Calculated properties

[derived from HSE06 and from r²SCAN's bands fitted to HSE06's (with spin-orbit coupling)] tetragonal GaBe₂CuS₄ in I4̄, temperature: 300, bands: hse06, carriers: holes, doping: 19: calculated band gap with spin-orbit coupling = 3.35 eV
[derived from HSE06 and from r²SCAN's bands fitted to HSE06's (with spin-orbit coupling)] calcite-type indium borate, temperature: 300, bands: hse06, carriers: holes, doping: 19: calculated band gap with spin-orbit coupling = 4.70 eV; vs experimental value: band gap 5.4 eV (powder)
[r²SCAN's bands with HSE06's correction to the gap (with spin-orbit coupling)] Na3YIn2O6 in C2/m, temperature: 300, carriers: electrons, doping: 19: calculated band gap with spin-orbit coupling = 4.06 eV
[derived from HSE06 and from r²SCAN's bands fitted to HSE06's (with spin-orbit coupling)] tetragonal MgLi₆O₄ in P4₂/nmc, temperature: 300, bands: hse06, carriers: holes, doping: 19: calculated band gap with spin-orbit coupling = 6.31 eV